DFT results

| formula | symmetry | case | functional | remark | result | measured |
|---|---|---|---|---|---|---|
| 3R-Se2Ta | R3m | - | HSE06+D3(BJ) | - | mean density of states in a window of roughly ±0.2 eV centred on EF 0.607 states/eV per atom; average Fermi velocity 3.550 10⁵ m/s | - |
| double perovskite CuO6Sr2Te | - | - | r²SCAN and HSE06 | - | highest longitudinal-optic (LO) polar mode frequency 751 cm-1 | - |
| InScSe5Sr2 | Cmc21 | - | r²SCAN+rVV10 | - | electron effective mass for density of states calculations 0.68 mₑ; effective density of states in the conduction band at 300 K 1.4e+19 per cm³; energy separation to the next conduction band 0.10 eV; mh* 1.3 mₑ; hole density-of-states effective mass 1.4 mₑ; effective density of states in the valence band at 300 K 4e+19 per cm³ | - |
| Na3ScTb2Te6 | C2/m | - | r²SCAN+rVV10 | - | effective mass of electrons 0.54 mₑ | - |
| SrAu8Zn4 | I4/mmm | - | r²SCAN | - | average Bader charge of Sr 1.45 e; average Bader charge of Au -0.45 e; average Bader charge of Zn 0.53 e | - |
| BrClS2Y2 | Pmm2 | - | r²SCAN+rVV10 | - | calculated energy gap 3.24 eV | - |
| La2MgNiO6 | R-3 | magnesium antisite on the nickel site (Mg_{Ni}) | HSE06 | further charges may be stable | (0/-2) thermodynamic transition level above the valence band edge 0.79 eV; (0/-2) thermodynamic transition level below the conduction band edge 1.89 eV | - |
| Mo3Ta13 | Amm2 | - | r²SCAN | - | shortest Ta–Mo bond length 2.75 Å | - |
| amorphous Ge24Sb8S50Te18 | - | - | r²SCAN+rVV10 | a learned potential made the glass | electronic dielectric constant 6.86; εs 12.1 | - |
| Cs2F5KOZr | I4mm | - | G0W0+BSE | - | binding energy Eb of the lowest-energy direct exciton 3.543 eV; EX (lowest bright state) 6.758 eV; refractive index at λ = 589 nm from the Bethe–Salpeter equation 1.540 | - |
| Ba2O6SnTi | Fm-3m | p-type carriers | r²SCAN + spin-orbit coupling | - | Seebeck coefficient S at T = 900 K and doping concentration 1e+18 cm⁻³ 847 μV/K; Seebeck coefficient S at T = 900 K and doping concentration 1e+19 cm⁻³ 649 μV/K; Seebeck coefficient S at T = 900 K and doping concentration 1e+20 cm⁻³ 451 μV/K; Seebeck coefficient S at T = 900 K and doping concentration 1e+21 cm⁻³ 254 μV/K | - |
| Au3NiTi8 | P4/mmm | - | r²SCAN | - | product of resistivity and electron mean free path along the least favourable axis 27.0 ×10⁻¹⁶ Ω m² | - |
| HfLi2O3 | C2/c | - | HSE06 | - | calculated energy gap 6.02 eV | - |
| Au2CaGa4Y | Amm2 | neutral gallium vacancy (V_{Ga}) (site 1 of 2), 32-atom cell, from the pure elements | r²SCAN+SOC | doubtful: it includes the strain energy of another functional's geometry | E_f 1.33 eV | - |
| TaPd2 | Immm | -1.5% uniaxial strain along [001] | PET-OMat-S (machine-learned potential) | - | mean atomic volume 15.8 Å^3/atom | unstrained TaPd2 (Immm): volume = 15.36 Å³/atom (diffraction) |
| SSeTi | P2/m | - | r²SCAN+rVV10 | - | selenium electric field gradient (Vzz) -2.80 ×10²¹ V/m²; electric field gradient asymmetry η at the selenium nucleus 0.87; sulfur electric field gradient (Vzz) -1.63 ×10²¹ V/m²; electric field gradient asymmetry η at the sulfur nucleus 0.04; magnitude of the S quadrupole coupling constant 2.74 MHz; frequency of the uppermost S NQR line 1.37 MHz | - |